Hg2 S5 Zn3 (R3m, No. 160), -2% [11̄00] uniaxial strain / Stillinger-Weber (force field) / atomic volume 21.7 Å³/atom
Al2 Ge1 Zr1 (I4/mmm, No. 139) / G0W0@r2SCAN / G0W0 electron lifetime at 2 eV 10.7 fs / G0W0 electron inelastic mean free path at 2 eV 6.5 nm / G0W0 electron inelastic mean free path at 5 eV 1.5 nm / G0W0 hole lifetime at 2 eV 11.9 fs / inelastic scattering length of holes at 2 eV in the G0W0 approximation 7.3 nm
(112̄1) Cu1 Er1 In1 surface (P6̄2m, No. 189), outermost layer CuIn, subsurface Er and, on the other side, outermost layer 2 Cu, subsurface 2 Er / r2SCAN meta-GGA / γ_avg 1.23 J m-2 / average isotropic surface stress (positive = tensile) 1.1 N/m
Pr2GaSe (Cmcm), neutral Se vacancy, Se-rich / r2SCAN meta-GGA / formation energy E_f 4.93 eV
Ca2 Co1 Ga4 Ir3 (P4̄m2, No. 115) / r2SCAN meta-GGA / DOS(EF) (with SOC) 0.46 per eV per atom
Co3 Na3 Ni1 O8 (R3̄m, No. 166) / r2SCAN+U / bulk modulus 137 GPa
Hf3PtN (Cmcm) / r2SCAN meta-GGA (remark: without scattering by electrons; metallic, and in good metals electrons carry most of the heat; the lattice part leaves out scattering by electrons, so may be too high) / lattice thermal conductivity along the a axis at room temperature from the Boltzmann transport equation with r2SCAN 6.83 W/(m·K) / κL along b at room temperature (r2SCAN, phonon BTE) 4.17 W/(m·K) / κL along c at room temperature (r2SCAN-BTE) 6.44 W/(m·K) / κL (avg., isotopically pure, 300 K, r2SCAN-BTE) 5.87 W/(m·K) / largest principal value of the r2SCAN BTE lattice thermal conductivity tensor at room temperature 6.83 W/(m·K)
Na5 P4 Sr1 Ta1 (Cc, No. 9) / r2SCAN meta-GGA / conduction-band effective mass 0.87 m_0
HfRuGe (P-6m2) / r2SCAN+SOC / formation energy per atom -0.59 eV atom⁻¹
NdSmO2Se (P3m1) / r2SCAN meta-GGA / density of states effective mass for electrons 0.99 m_0 / conduction-band effective DOS at room temperature 2.5e+19 cm⁻³ / energy separation between the two lowest conduction bands 2.04 eV / effective hole mass 0.86 m_0 / hole density-of-states effective mass 2.0 m_0 / effective density of states for holes at room temperature 6.9e+19 cm⁻³
P-4m2 Si3Ge(110) [diamond structure (100)] on Cmcm InPO4(011) / r2SCAN+rVV10 with HSE06 band edges / VBM of Si₃Ge relative to InPO₄ 3.51 eV / CBM of Si₃Ge relative to InPO₄ -0.19 eV
orthorhombic PdS2 (Pbca), on the r2SCAN+rVV10 structure / HISS / theoretical band gap 1.39 eV; vs measured: band gap = 0.7 eV
Sr2FeN2 (P-1), (10-2) surface / r2SCAN meta-GGA (remark: may be polar) / γ_surf 0.89 J m-2
Ba1 Li1 Na1 Sn1 (F4̄3m, No. 216) / r2SCAN meta-GGA / lightness (L*) 69 / redness (a*) 2 / colour coordinate b* -4 / chroma C* 4
TbRh2Si2 (I4/mmm) / r2SCAN meta-GGA / stiffness coefficient c11 276 GPa / stiffness coefficient c12 136 GPa / stiffness coefficient c13 100 GPa / stiffness coefficient c33 272 GPa / stiffness coefficient c44 99.5 GPa / stiffness coefficient c66 135 GPa
BeSnSb2 (I-42d) / r2SCAN + spin-orbit coupling (remark: The undoped crystal's own electrons and holes change the coefficient by 10 μV/K or more up to 10¹⁹ per cm³ at 300 K, up to 10¹⁹ at 600 K and up to 10²⁰ at 900 K, and the second set's often at heavier doping and lower temperature too. Those values hang on the gap, and on giving electrons and holes the same relaxation time. r2SCAN usually makes a gap too narrow. HSE06 gives these bands a gap of 0.37 eV) / ni(300 K) 1.5e+18 cm⁻³ / ni(600 K) 9.5e+18 cm⁻³ / ni(900 K) 2.5e+19 cm⁻³